With r2SCAN, we obtain for the In(Zn) defect in cubic ordered Mg0.5Zn0.5Ni2 (F-43m, no. 216) (on 1 of 4 sublattice sites) an a of 6.685 Å, a mean dopant–neighbour distance over the 16 closest atoms of 2.830 Å and a ΔV/V (per-atom volumes) of 1.807 %.

As measured, CdS (P63mc) has a = 4.135, c = 6.749 Å (hexagonal). Calculations on wurtzite CdS with PBEsol yield an a of 4.125 Å and a unit-cell parameter c of 6.707 Å.

Calculations on monoclinic Co4NiPt4Cu (Cm, no. 8) (pressurized to 3 GPa) with PBEsol yield an a of 15.79 Å, a lattice constant b of 2.642 Å, a unit-cell parameter c of 6.173 Å, a theoretical density of 15.15 g/cm3, an average nearest-neighbor distance of 2.477 Å and a shortest Ni–neighbor distance in the first coordination shell of 2.518 Å.

With r2SCAN, we obtain for Ag substituting for Ca in Ca2Ir3O8 (R-3m) (1 in 4) an a of 6.262 Å, a unit-cell parameter c of 15.14 Å, a mean dopant–neighbour distance over the 6 closest atoms of 2.457 Å and a ΔV/V (per-atom volumes) of 0.121 %.

With HSE06, we obtain for rhombohedral NiCN2 (R-3m, no. 166) (-1.5% isotropic strain within the (0001) plane) an a of 3.125 Å, a unit-cell parameter c of 13.93 Å, a theoretical density of 4.175 g/cm3, an average nearest-neighbor distance of 1.443 Å, a shortest Ni–neighbor distance in the first coordination shell of 2.114 Å and a longest center-to-vertex distance in the Ni coordination polyhedron of 2.114 Å.

Calculations on the Fe(Zn) defect in cubic ZnO2 (25% Fe substitution) with r2SCAN yield an a of 4.818 Å, a mean dopant–neighbour distance over the 6 closest atoms of 1.839 Å and a ΔV/V (per-atom volumes) of -3.350 %.

With HSE06, we obtain for monoclinic CaZnP (C2/m, no. 12) (uniaxially strained by +1% along [010]) an a of 9.820 Å, a lattice constant b of 4.114 Å, a unit-cell parameter c of 6.504 Å, a theoretical density of 3.511 g/cm3, an average nearest-neighbor distance of 2.625 Å and a shortest Ca–neighbor distance in the first coordination shell of 2.873 Å.

With r2SCAN, we obtain for tetragonal Ga3P2As (I-4m2, no. 119) (-1% isotropic strain within the (001) plane) an a of 3.866 Å, a unit-cell parameter c of 16.69 Å, a theoretical density of 4.607 g/cm3, an average nearest-neighbor distance of 2.372 Å, a shortest As–neighbor distance in the first coordination shell of 2.420 Å and a longest center-to-vertex distance in the As coordination polyhedron of 2.420 Å.

When unstrained BiFeO3 (rhombohedral R3c) is measured, the density is 8.33 g/cm³ (powder, X-ray density, XRD Rietveld). When unstrained BiFeO3 (rhombohedral perovskite, R3c) is measured, a = 5.581, c = 13.876 Å (powder, calcined at 800 C, multiphase sample, XRD Rietveld). Calculations on rhombohedral BiFeO3 (R3c, no. 161) (uniaxially strained by -0.5% along [0001]) with HSE06 yield an a of 5.580 Å, a unit-cell parameter c of 13.91 Å, a theoretical density of 8.307 g/cm3, an average nearest-neighbor distance of 2.003 Å, a shortest Bi–neighbor distance in the first coordination shell of 2.238 Å and a longest center-to-vertex distance in the Bi coordination polyhedron of 2.543 Å.

Calculations on monoclinic La2V2C3 (C2/m, no. 12) with r2SCAN yield an a of 10.69 Å, a lattice constant b of 3.660 Å, a unit-cell parameter c of 5.929 Å, a theoretical density of 6.166 g/cm3, an average nearest-neighbor distance of 2.168 Å and a lattice parameter β (conventional cell) of 105.2 degrees.

With r²SCAN+D3(BJ), we obtain for triclinic C8H6N2O2Te4 (P-1, no. 2) an a of 4.201 Å, a lattice constant b of 6.847 Å, a unit-cell parameter c of 11.63 Å, a theoretical density of 3.483 g/cm3, an average nearest-neighbor distance of 1.364 Å and a shortest Te–neighbor distance in the first coordination shell of 2.040 Å.

With r2SCAN, we obtain for trigonal KPdAu3C6N6 (P312, no. 149) an a of 6.699 Å, a unit-cell parameter c of 8.054 Å, a theoretical density of 4.735 g/cm3 and an average nearest-neighbor distance of 1.469 Å.

Calculations on orthorhombic Y2GaAl4Si (Amm2, no. 38) with r2SCAN yield an a of 4.553 Å, a lattice constant b of 6.110 Å, a unit-cell parameter c of 10.93 Å, a theoretical density of 4.189 g/cm3, an average nearest-neighbor distance of 2.743 Å and a shortest Al–neighbor distance in the first coordination shell of 2.593 Å.

Calculations on RbTaSCl4 (C2) (+2% biaxial strain in the (010) plane) with PBEsol yield an a of 11.84 Å, a lattice constant b of 5.037 Å, a unit-cell parameter c of 7.167 Å, a theoretical density of 3.685 g/cm3, an average nearest-neighbor distance of 2.463 Å and a shortest Cl–neighbor distance in the first coordination shell of 2.364 Å.

Calculations on C10H4N2S2 (P-1) with HSE06+D3 yield an a of 3.886 Å, a lattice constant b of 7.516 Å, a unit-cell parameter c of 8.123 Å, a theoretical density of 1.543 g/cm3, an average nearest-neighbor distance of 1.235 Å and a shortest N–neighbor distance in the first coordination shell of 1.158 Å.

Calculations on orthorhombic ordered La2Ni2GeAs0.5P0.5 (Imm2, no. 44) (uniaxially strained by +0.8% along [010]) with r2SCAN yield an a of 4.097 Å, a lattice constant b of 16.94 Å, a unit-cell parameter c of 7.125 Å, a theoretical density of 6.996 g/cm3, an average nearest-neighbor distance of 2.603 Å and a shortest P–neighbor distance in the first coordination shell of 2.288 Å.

With r2SCAN, we obtain for Al substituting for Sc (site 2 of 3) in Sc5SeS5 (P-1) (1 in 15) an a of 5.235 Å, a lattice constant b of 6.389 Å, a unit-cell parameter c of 7.400 Å, a mean dopant–neighbour distance over the 6 closest atoms of 2.514 Å and a ΔV/V (per-atom volumes) of -0.580 %.

Calculations on Hf2B3C (Imm2) (-1% uniaxial strain along [010]) with r2SCAN yield an a of 3.052 Å, a lattice constant b of 7.092 Å, a unit-cell parameter c of 5.273 Å, a theoretical density of 11.68 g/cm3, an average nearest-neighbor distance of 1.980 Å and a shortest B–neighbor distance in the first coordination shell of 1.693 Å.

Calculations on trigonal ordered Sn0.25Si0.25Ge0.5 (P3m1, no. 156) with r2SCAN yield an a of 4.127 Å, a unit-cell parameter c of 20.28 Å, a theoretical density of 4.865 g/cm3 and an average nearest-neighbor distance of 2.473 Å.

In the lab, TaSi2 (hexagonal, P6222) at ambient pressure shows a = 4.784 Å and a density of 9.14 g/cm³ (theoretical density). With r2SCAN, we obtain for hexagonal TaSi2 (pressurized to 10 GPa) an a of 4.698 Å, a unit-cell parameter c of 6.476 Å, a theoretical density of 9.544 g/cm3, an average nearest-neighbor distance of 2.532 Å and a mean distance between the silicon site and the 10 closest atoms of 2.644 Å.

With r2SCAN, we obtain for tetragonal Ta3VW2 (P4/mmm, no. 123) an a of 3.218 Å, a unit-cell parameter c of 9.575 Å, a theoretical density of 16.10 g/cm3, an average nearest-neighbor distance of 2.773 Å and a separation of the closest pair of atoms of 2.762 Å.

Calculations on trigonal CdGeIn2O5 (P3m1, no. 156) with r²SCAN+rVV10 yield an a of 3.336 Å, a unit-cell parameter c of 12.35 Å, a theoretical density of 6.900 g/cm3 and an average nearest-neighbor distance of 2.232 Å.

With r2SCAN, we obtain for Cu3In (C2/m) an a of 5.419 Å, a lattice constant b of 5.417 Å and a unit-cell parameter c of 8.000 Å.

Calculations on Pd3TaTeSe7 (Pm) (+2.4% uniaxial strain along [001]) with r²SCAN+D3(BJ) yield an a of 5.533 Å, a lattice constant b of 3.620 Å, a unit-cell parameter c of 13.20 Å, a theoretical density of 7.436 g/cm3, an average nearest-neighbor distance of 2.524 Å and a shortest Pd–neighbor distance in the first coordination shell of 2.485 Å.

With r2SCAN, we obtain for orthorhombic Ag3BiSe4 (Fmm2, no. 42) an a of 8.622 Å, a lattice constant b of 8.635 Å, a unit-cell parameter c of 12.16 Å, a theoretical density of 6.226 g/cm3 and an average nearest-neighbor distance of 2.625 Å.

Calculations on the P(Se) defect (site 1 of 4) in trigonal HfPt4S2Se8 (P-3m1, no. 164) (12.5% P substitution) with r²SCAN+D3(BJ) yield an a of 3.675 Å, a unit-cell parameter c of 26.62 Å, a mean dopant–neighbour distance over the 3 closest atoms of 2.585 Å and a ΔV/V (per-atom volumes) of -3.506 %.

In experiments on In3Te4 (R-3m), a = 4.27, c = 40.9 Å (hR7). With r²SCAN+D3(BJ), we obtain for In3Te4 (R-3m) an a of 4.269 Å, a unit-cell parameter c of 41.28 Å, a theoretical density of 6.536 g/cm3, an average nearest-neighbor distance of 2.932 Å, a shortest In–neighbor distance in the first coordination shell of 2.864 Å and a longest center-to-vertex distance in the In coordination polyhedron of 3.215 Å.

With r2SCAN, we obtain for rhombohedral Y2Ga2Se (R-3m, no. 166) (+3% isotropic strain within the (0001) plane) an a of 4.233 Å, a unit-cell parameter c of 22.37 Å, a theoretical density of 5.686 g/cm3, an average nearest-neighbor distance of 2.795 Å, a shortest Ga–neighbor distance in the first coordination shell of 2.519 Å and a longest center-to-vertex distance in the Ga coordination polyhedron of 2.519 Å.

With PBEsol, we obtain for the In(Si) defect in orthorhombic BaUSi2O8 (Cmcm, no. 63) (on 1 of 4 sublattice sites) an a of 5.643 Å, a lattice constant b of 17.61 Å, a unit-cell parameter c of 7.705 Å, a mean dopant–neighbour distance over the 4 closest atoms of 2.026 Å and a ΔV/V (per-atom volumes) of 6.324 %.

When AgAuTe4 (P2/c) is measured, b = 4.478 Å (X-ray structure refinement, on the paper's own axes). With r2SCAN, we obtain for monoclinic AgAuTe4 (P2/c, no. 13) an a of 9.005 Å, a lattice constant b of 4.605 Å, a unit-cell parameter c of 10.259 Å and a ∠(a, c) of 123.94 degrees.

In experiments on Cs5P5Se12 (P-4), a = 13.968, c = 7.546 Å (292 K, diffraction). With vdW-DF-cx, we obtain for tetragonal Cs5P5Se12 (P-4, no. 81) an a of 13.766 Å and a unit-cell parameter c of 7.507 Å.

Calculations on hexagonal MoCu3Co2 (P-6m2, no. 187) with r2SCAN yield an a of 2.561 Å, a unit-cell parameter c of 12.98 Å, a theoretical density of 9.105 g/cm3 and an average nearest-neighbor distance of 2.559 Å.